Calculated properties

r2SCAN run on ordered InP0.25Sb0.75 [R3m], -0.75% uniaxial strain along [0001] finished: a-axis length = 4.532 Å, cell parameter along the c axis = 44.06 Å, D_calc = 5.439 g/cm3, ⟨dNN⟩ = 2.726 Å, smallest first-neighbour distance of phosphorus = 2.556 Å, longest P–X distance (X = first-shell neighbor) = 2.704 Å
r2SCAN run on Pb6STe5 [P-1], Na incorporated on the Pb sublattice (next to 1 S and 5 Te), 1 in 12 finished: a-axis length = 4.528 Å, unit-cell edge length b = 7.880 Å, cell parameter along the c axis = 11.99 Å, average distance from the dopant site to its 6 nearest neighbors = 3.214 Å, relative change in mean atomic volume = -1.022 %
r2SCAN run on GaN [Cmc21] finished: a-axis length = 3.189 Å, unit-cell edge length b = 5.523 Å, cell parameter along the c axis = 5.194 Å, D_calc = 6.080 g/cm3, ⟨dNN⟩ = 1.949 Å, mean separation ⟨d⟩ between nitrogen and its 4 closest neighbors = 1.951 Å [measured: GaN (wurtzite, P63mc): density = 6.15 g/cm³]
r2SCAN run on TaNbMoP3 [Cm] finished: a-axis length = 8.685 Å, unit-cell edge length b = 3.296 Å, cell parameter along the c axis = 6.588 Å
AM05 run on gamma-CuBr finished: a-axis length = 5.615 Å [measured: a = 5.691 Å (sphalerite, 298 K)]
BLYP run on cubic Laves phase ZrFe2 finished: a-axis length = 7.112 Å [measured: a = 7.07 Å (cubic)]
r2SCAN run on Ag3GeS4 [Pmn21], +2% uniaxial strain along [001] finished: a-axis length = 7.749 Å, unit-cell edge length b = 6.795 Å, cell parameter along the c axis = 6.787 Å, D_calc = 4.874 g/cm3, ⟨dNN⟩ = 2.333 Å, smallest first-neighbour distance of germanium = 2.230 Å
r2SCAN run on CrFe2GaC [P4/mmm] finished: a-axis length = 3.795 Å, cell parameter along the c axis = 3.977 Å
HSE06 run on SnPtS4 [P-4m2] finished: a-axis length = 7.217 Å, cell parameter along the c axis = 10.09 Å, D_calc = 5.587 g/cm3, ⟨dNN⟩ = 2.434 Å, smallest first-neighbour distance of platinum = 2.368 Å, longest Pt–X distance (X = first-shell neighbor) = 2.390 Å
r2SCAN run on WPdPt [Cmcm] finished: a-axis length = 2.741 Å, unit-cell edge length b = 14.61 Å, cell parameter along the c axis = 4.489 Å, D_calc = 17.93 g/cm3, ⟨dNN⟩ = 2.735 Å, smallest first-neighbour distance of tungsten = 2.740 Å
PBE0 run on CsBi4Te6 [C2/m] finished: a-axis length = 52.354 Å, unit-cell edge length b = 4.404 Å, cell parameter along the c axis = 14.734 Å, β = 100.09 degrees [measured: a = 51.92, b = 4.402, c = 14.512 Å (single crystal, 293 K, single-crystal X-ray diffraction, on the paper's own axes)]
HSE06 run on BaSrAl4S8 [C222], -1% biaxial strain in the (100) plane finished: a-axis length = 5.946 Å, unit-cell edge length b = 10.67 Å, cell parameter along the c axis = 10.75 Å, D_calc = 2.872 g/cm3, ⟨dNN⟩ = 2.379 Å, smallest first-neighbour distance of strontium = 3.112 Å